Simulation summary

Task: estimate the r2SCAN+rVV10 result for KGdS2 (R-3m).
Answer: entropy of lattice vibrations at 50 K 12.8 J/(mol K), entropy of lattice vibrations at 100 K 43.6 J/(mol K), entropy of lattice vibrations at 200 K 96.8 J/(mol K), entropy of lattice vibrations at 298 K 132.8 J/(mol K), entropy of lattice vibrations at 600 K 200.4 J/(mol K) and entropy of lattice vibrations at 1000 K 250.8 J/(mol K)

Q: What does r2SCAN+rVV10 give for Ba2YGaTe5 (Cmc21)?
A: The entropy of lattice vibrations at 50 K is 79.2 J/(mol K), the entropy of lattice vibrations at 100 K is 188.1 J/(mol K), the entropy of lattice vibrations at 200 K is 328.5 J/(mol K), the entropy of lattice vibrations at 298 K is 414.9 J/(mol K), the entropy of lattice vibrations at 600 K is 569.7 J/(mol K) and the entropy of lattice vibrations at 1000 K is 684.0 J/(mol K).

Task: estimate the r2SCAN+rVV10 result for As2Te5 (C2/m).
Answer: entropy of lattice vibrations at 50 K 70.0 J/(mol K), entropy of lattice vibrations at 100 K 153.3 J/(mol K), entropy of lattice vibrations at 200 K 261.8 J/(mol K), entropy of lattice vibrations at 298 K 328.3 J/(mol K), entropy of lattice vibrations at 600 K 448.7 J/(mol K) and entropy of lattice vibrations at 1000 K 537.6 J/(mol K)

Q: What does DFT-r2SCAN give for germanium oxide (GeO2) (Ama2)?
A: The entropy of lattice vibrations at 50 K is 6.3 J/(mol K), the entropy of lattice vibrations at 100 K is 17.4 J/(mol K), the entropy of lattice vibrations at 200 K is 39.6 J/(mol K), the entropy of lattice vibrations at 298 K is 58.5 J/(mol K), the entropy of lattice vibrations at 600 K is 100.5 J/(mol K) and the entropy of lattice vibrations at 1000 K is 135.9 J/(mol K).
In the lab, GeO2 (crII, P42/mnm) shows a standard entropy of 39.71 J/(mol K) (298.15 K).

Q: What does DFT-r2SCAN give for RbZn(HSeO3)2Cl (P2/c)?
A: The entropy of lattice vibrations at 50 K is 43 J/(mol K), the entropy of lattice vibrations at 100 K is 113 J/(mol K), the entropy of lattice vibrations at 200 K is 225 J/(mol K), the entropy of lattice vibrations at 298 K is 309 J/(mol K), the entropy of lattice vibrations at 600 K is 489 J/(mol K) and the entropy of lattice vibrations at 1000 K is 637 J/(mol K).

Q: What does r2SCAN+U give for CaLaCrTiO6 (Pc)?
A: The entropy of lattice vibrations at 50 K is 9 J/(mol K), the entropy of lattice vibrations at 100 K is 41 J/(mol K), the entropy of lattice vibrations at 200 K is 120 J/(mol K), the entropy of lattice vibrations at 298 K is 190 J/(mol K), the entropy of lattice vibrations at 600 K is 342 J/(mol K) and the entropy of lattice vibrations at 1000 K is 464 J/(mol K).

Task: estimate the DFT-r2SCAN result for Cu3Mo2O9 (Pnma).
Answer: entropy of lattice vibrations at 50 K 31 J/(mol K), entropy of lattice vibrations at 100 K 97 J/(mol K), entropy of lattice vibrations at 200 K 218 J/(mol K), entropy of lattice vibrations at 298 K 316 J/(mol K), entropy of lattice vibrations at 600 K 522 J/(mol K) and entropy of lattice vibrations at 1000 K 692 J/(mol K)

Q: What does DFT-r2SCAN give for pyrite-type silicon diphosphide (SiP2)?
A: The entropy of lattice vibrations at 50 K is 1.2 J/(mol K), the entropy of lattice vibrations at 100 K is 9.0 J/(mol K), the entropy of lattice vibrations at 200 K is 33.6 J/(mol K), the entropy of lattice vibrations at 298 K is 56.1 J/(mol K), the entropy of lattice vibrations at 600 K is 102.9 J/(mol K) and the entropy of lattice vibrations at 1000 K is 139.8 J/(mol K).

Q: What does DFT-r2SCAN give for CaMg2Se3 (Immm)?
A: The entropy of lattice vibrations at 50 K is 19.2 J/(mol K), the entropy of lattice vibrations at 100 K is 69.0 J/(mol K), the entropy of lattice vibrations at 200 K is 151.2 J/(mol K), the entropy of lattice vibrations at 298 K is 206.4 J/(mol K), the entropy of lattice vibrations at 600 K is 307.8 J/(mol K) and the entropy of lattice vibrations at 1000 K is 384.0 J/(mol K).

Task: estimate the r2SCAN+rVV10 result for LiNO2·H2O (P21/c).
Answer: entropy of lattice vibrations at 50 K 9.1 J/(mol K), entropy of lattice vibrations at 100 K 31.5 J/(mol K), entropy of lattice vibrations at 200 K 75.6 J/(mol K), entropy of lattice vibrations at 298 K 111.3 J/(mol K), entropy of lattice vibrations at 600 K 191.8 J/(mol K) and entropy of lattice vibrations at 1000 K 263.2 J/(mol K)
As measured, it has a standard entropy of 121.3 J/(mol K) for LiH2NO3 (298.15 K, National Bureau of Standards evaluation of thermochemical measurements).

Task: estimate the DFT-r2SCAN result for cubic Rb2GeF6 (Fm-3m).
Answer: entropy of lattice vibrations at 50 K 45.0 J/(mol K), entropy of lattice vibrations at 100 K 107.1 J/(mol K), entropy of lattice vibrations at 200 K 202.5 J/(mol K), entropy of lattice vibrations at 298 K 273.6 J/(mol K), entropy of lattice vibrations at 600 K 415.8 J/(mol K) and entropy of lattice vibrations at 1000 K 527.4 J/(mol K)

Task: estimate the DFT-r2SCAN result for NaPdPS4 (I4/mcm).
Answer: entropy of lattice vibrations at 50 K 28.0 J/(mol K), entropy of lattice vibrations at 100 K 74.2 J/(mol K), entropy of lattice vibrations at 200 K 151.9 J/(mol K), entropy of lattice vibrations at 298 K 208.6 J/(mol K), entropy of lattice vibrations at 600 K 321.3 J/(mol K) and entropy of lattice vibrations at 1000 K 408.1 J/(mol K)